Simulation summary

* Cs3Zn(NO3)I4 (Pnma): r2SCAN+rVV10 electron mass parallel to the a-axis 11 m₀, me* along c 18 m₀, me* along b 29 m₀
* LaH2I (P-3m1): r2SCAN+rVV10 exfoliation energy 14.6 meV/Å², energy cost per atom of exfoliating a layer 27 meV/atom, monolayer ionization energy 6.35 eV
* ScZrIn2 (Cmmm): r²SCAN absolute value of eQV_zz/h at the zirconium nucleus 19.4 MHz, position of the highest-frequency peak in the zirconium NQR spectrum 5.51 MHz, EFG Vzz (In) -14.7 ×10²¹ V/m², ηQ(In) 0.08, absolute value of eQV_zz/h at the indium nucleus 275 MHz, position of the highest-frequency peak in the indium NQR spectrum 45.8 MHz
* Mg3HfTi2Ir3Ga3 (Imm2): revTPSS (remark: doubtful) CBM effective mass 2.14 m₀
* HfRh5P (P4/mmm): r²SCAN imaginary dielectric function ε2 (interband only) at 3 eV 20, imaginary dielectric function ε2 (interband only) at 5 eV 13
* YZrNbN₃ (P2₁/m): r²SCAN 450 nm reflectance 32 %, 550 nm reflectance 32 %, 633 nm reflectance 34 %, 650 nm reflectance 35 %
* Ta₂Pd₃Se₈ (Pbam), point defect Pd(Ta), in the growth that favours it most: r2SCAN with HSE06 band edges formation energy (EF = Eg/2) 1.77 eV
* FeAu2CrS4 (P-3m1): r²SCAN energy above the convex hull 35 meV/atom, E_coh per atom 3.89 eV atom⁻¹, volumetric mass density 7.25 g/cm³, formation energy E_f calculated with spin–orbit coupling (SOC) -0.530 eV atom⁻¹
* Sr₂P₇I (P2₁3): r2SCAN+rVV10 and r2SCAN highest longitudinal piezoelectric constant e 0.29 C m⁻², max. longitudinal piezo coefficient d 6.9 pC/N, max. shear d coefficient 11.9 pC/N, absolute hydrostatic piezoelectric constant dh 0.0 pC/N, longitudinal piezoelectric g constant maximised over direction 63.2 mV m/N, maximum thickness-mode electromechanical coupling coefficient k_t² 1.3 %
* Zr₄N₅ (C2/m): OFR2 ΔHf -1.82 eV atom⁻¹
* tetragonal zircon BiVO4 (I41/amd): HSE06+D3 bulk modulus K 133 GPa [experiment: BiVO4 (C2/c): bulk modulus = 150 GPa]
* LiBeSb (P6₃mc): r2SCAN with spin–orbit coupling (remark: The undoped crystal's own electrons and holes change the coefficient by 10 μV/K or more up to 10¹⁸ per cm³ at 900 K, and the second set's often at heavier doping and lower temperature too. Those values hang on the gap, and on giving electrons and holes the same relaxation time. r2SCAN usually makes a gap too narrow. HSE06 gives these bands a gap of 1.12 eV) Seebeck coefficient S (undoped, DOS scattering, 600 K) 637 μV/K, Seebeck coefficient S (undoped, DOS scattering, 900 K) 428 μV/K
* RbNiN₂ (P4/mmm), spin-orbit: if heavy: isotropic Eliashberg theory in r2SCAN isotropic Eliashberg Tc (r2SCAN, SOC-corrected where applicable) 0.0 K
* LiNi₂P₃O₁₀ (P2₁/m): r2SCAN+U theoretical aV (lowest direct gap) -2.90 eV, d ln M/d ln V 0.01, B 117 GPa
* chalcopyrite MgGeSb₂, point defect Sb(Ge): r2SCAN+rVV10 with HSE06 band edges number of unpaired electrons (q = +1) 0.00, number of unpaired electrons (q = 0) 1, number of unpaired electrons (q = -1) 0.00
* Fe₆GaSi (P4/mmm): r2SCAN with spin–orbit coupling spin magnetisation 1.80 T
* 2H-SiC (P63mc): r2SCAN for the defects, against the other code's G0W0 band edges Fermi-level limit for hole doping measured upward from the one-shot GW valence band top -0.43 eV, n-type dopability limit EC − EF (EC from one-shot GW) -1.15 eV
* Rh₂PdCu₉ (P4/mmm): r²SCAN DOS(EF) 0.73 per eV per atom
* Ca₃RuO₆ (P2₁/c): r²SCAN average phonon frequency ⟨ω⟩ 323 cm⁻¹, Debye temperature θD from the average phonon frequency 619 K, largest phonon band gap 33 cm⁻¹, vibrational zero-point energy 60.0 meV/atom, constant-volume specific heat capacity at 298 K 0.630 J/(g K)
* Cr5Rh (Cmmm): r²SCAN bare Drude plasma energy 3.49 eV, lowest bare plasma energy over all polarisations 3.08 eV, position of the lowest plasmon resonance 9.72 eV, solar absorptance αs (opaque) 44 %, T_vis of a 10 nm film 21 %, width of the energy range where the principal components of Re ε differ in sign 0.00 eV
* Ca₂ZrO₄ (Pbam): r²SCAN mean Ca on-site force constant 150 N/m, mean Zr on-site force constant 341 N/m, mean O on-site force constant 167 N/m
* Ba₂ZnB₆O₁₂ (P1̄): r²SCAN C44 13.8 GPa, C55 9.8 GPa, C66 45.6 GPa, C14 -0.2 GPa, C15 2.0 GPa, C16 2.1 GPa
* Fe₄O₅ (Cmcm): derived from displacements and Berry phases for the dielectric response (r2SCAN+U) mean polar phonon frequency 250 cm⁻¹
* BaSiP₂O₈ (C2/m): MACE-MPA-0 (machine-learned potential) minimum optical phonon frequency ω_min at the Γ point (imaginary modes negative) 69.74 cm⁻¹
* Sc5Pt4Ge6 (Immm): r²SCAN volumetric mass density 9.11 g/cm³, energy above the lowest-energy combination of other phases 36 meV/atom, E_coh per atom 5.41 eV atom⁻¹, N(EF) 0.27 per eV per atom
* HgGa₂S₂ (P3m1): r2SCAN+rVV10 theoretical E_gap 0.90 eV
* VWRhNi (Pmmm): HSE12 mean density of states in a window of roughly ±0.2 eV centred on EF 0.390 states/eV per atom, average electron speed at the Fermi level 6.778 10⁵ m/s, GH 130.8 GPa, VRH Young's modulus 340.1 GPa, Poisson's ratio from the Hill-averaged bulk and shear moduli 0.300, longitudinal wave speed cL in a polycrystal 6.007 km s⁻¹
* ErIr₂Si₂ (I4/mmm): r²SCAN intraband plasma frequency 4.53 eV, rms Fermi velocity ⟨v_F²⟩^(1/2) 5.89 ×10⁵ m/s, ρλ 16.6 ×10⁻¹⁶ Ω m², ħω_p,min 3.93 eV, maximum Drude plasma frequency 5.53 eV, figure of merit ρλ along the optimal transport axis 11.9 ×10⁻¹⁶ Ω m²
* YCuGa (P6̄m2): r²SCAN shear modulus G 52.2 GPa, elastic modulus 131 GPa, Poisson ratio (ν) 0.25, volumetric mass density 6.42 g/cm³, B 84.9 GPa, universal elastic anisotropy index 0.28
* β-FeP₄: r²SCAN εs 19.5
* MoTe2 (P63mc): SCAN+rVV10 mean atomic volume 24.9 Å³ per atom [experiment: MoTe2 (P63/mmc): volume = 24.96 Å³/atom (diffraction)]
* Cu2HgSiTeS3 (Cm), electrons: r2SCAN with spin–orbit coupling (remark: The undoped crystal's own electrons and holes change the coefficient by 10 μV/K or more up to 10¹⁸ per cm³ at 600 K and up to 10¹⁹ at 900 K, and the second set's often at heavier doping and lower temperature too. Those values hang on the gap, and on giving electrons and holes the same relaxation time. r2SCAN usually makes a gap too narrow. HSE06 gives these bands a gap of 1.21 eV) maximum power factor per unit relaxation time (PF/τ) for Seebeck magnitudes ≥ 100 μV/K at 600 K 11 ×10¹⁰ W/(m K² s), maximum power factor per unit relaxation time (PF/τ) for Seebeck magnitudes ≥ 100 μV/K at 900 K 25 ×10¹⁰ W/(m K² s)